compound, symmetry, system, method, result, experiment
laurite (ruthenium disulphide) (RuS2), -, -, PET-OMAD-S (machine-learned potential), lowest optical-branch frequency at the BZ center (negative for an imaginary mode) 172.6 cm^-1; αV/3 (300 K) 6.704 ×10⁻⁶ K⁻¹; mode-averaged Grüneisen parameter at T = 300 K 1.468; CP(T = 300 K) 63.18 J/(mol K); third-law entropy at 298.15 K 58.02 J/(mol K), "heat capacity = 60.81 J/(mol K) (powder, 298.15 K, adiabatic calorimetry), standard entropy = 56.04 J/(mol K) (powder, 298.15 K, adiabatic calorimetry)"
BaMg2Sb2, P-3m1, -, GGA-PBEsol, lowest optical-branch frequency at the BZ center (negative for an imaginary mode) 69.93 cm^-1; αV/3 (300 K) 13.35 ×10⁻⁶ K⁻¹; in-plane (⊥ c) coefficient of linear thermal expansion at 300 K 11.77 ×10⁻⁶ K⁻¹; c-axis coefficient of thermal expansion (CTE) at 300 K 16.53 ×10⁻⁶ K⁻¹; mode-averaged Grüneisen parameter at T = 300 K 1.263; CP(T = 300 K) 121.15 J/(mol K), -
alpha-quartz-type beryllium fluoride (BeF2), -, -, GGA-PBEsol, lowest optical-branch frequency at the BZ center (negative for an imaginary mode) 87.06 cm^-1; in-plane (⊥ c) coefficient of linear thermal expansion at 300 K 30.46 ×10⁻⁶ K⁻¹; mode-averaged Grüneisen parameter at T = 300 K 0.670; CP(T = 300 K) 51.45 J/(mol K); third-law entropy at 298.15 K 54.33 J/(mol K), "heat capacity = 51.81 J/(mol K) (298.15 K, evaluated compilation), standard entropy = 53.35 J/(mol K) (quartz type, 298 K); BeF2 (amorphous, vitreous): linear thermal expansion coefficient = 6.8 10⁻⁶/K (293 to 473 K)"
Au1 Ga1 Li2, F-43m, -, GGA-PBEsol, lowest optical-branch frequency at the BZ center (negative for an imaginary mode) 134.1 cm^-1; αV/3 (300 K) 21.17 ×10⁻⁶ K⁻¹; mode-averaged Grüneisen parameter at T = 300 K 1.731; CP(T = 300 K) 92.56 J/(mol K); third-law entropy at 298.15 K 124.40 J/(mol K), -
rutile iridium dioxide (IrO2), -, at 6 GPa, GGA-PBEsol, lowest optical-branch frequency at the BZ center (negative for an imaginary mode) 158.1 cm^-1; αV/3 (300 K) 2.122 ×10⁻⁶ K⁻¹; mode-averaged Grüneisen parameter at T = 300 K 0.743; CP(T = 300 K) 51.75 J/(mol K); third-law entropy at 298.15 K 48.72 J/(mol K), "IrO2 (P42/mnm) at ambient pressure: linear thermal expansion coefficient = 3.8 10⁻⁶/K (in the basal plane, 300 K), heat capacity = 57.3 J/(mol K) (298 K); IrO2 (tetragonal, P42/mnm) at ambient pressure: standard entropy = 51 J/(mol K) (298 K)"
Mg1 Se3 Zn2, I-4m2, -, PET-OMAD-S (machine-learned potential), lowest optical-branch frequency at the BZ center (negative for an imaginary mode) 60.07 cm^-1; αV/3 (300 K) 6.528 ×10⁻⁶ K⁻¹; mode-averaged Grüneisen parameter at T = 300 K 0.663; CP(T = 300 K) 141.30 J/(mol K); third-law entropy at 298.15 K 213.90 J/(mol K), -
Al1 Li2 Pt1, F-43m, -, PET-OMAD-S (machine-learned potential), lowest optical-branch frequency at the BZ center (negative for an imaginary mode) 210.9 cm^-1; αV/3 (300 K) 14.97 ×10⁻⁶ K⁻¹; mode-averaged Grüneisen parameter at T = 300 K 1.485; CP(T = 300 K) 86.44 J/(mol K); third-law entropy at 298.15 K 99.88 J/(mol K), -
Cs1 La1 S2, R-3m, -, PET-OMAD-S (machine-learned potential), lowest optical-branch frequency at the BZ center (negative for an imaginary mode) 53.84 cm^-1; αV/3 (300 K) 14.39 ×10⁻⁶ K⁻¹; in-plane (⊥ c) coefficient of linear thermal expansion at 300 K 2.072 ×10⁻⁶ K⁻¹; c-axis coefficient of thermal expansion (CTE) at 300 K 39.04 ×10⁻⁶ K⁻¹; mode-averaged Grüneisen parameter at T = 300 K 1.295; CP(T = 300 K) 97.96 J/(mol K), -